compound  symmetry  theory  unit-cell edge length a [Å]  unit-cell parameter c [Å]  lab value
TiBe12  #139  AM05  7.315  4.129  a = 7.376, c = 4.2 Å (powder, 303 K, X-ray diffraction)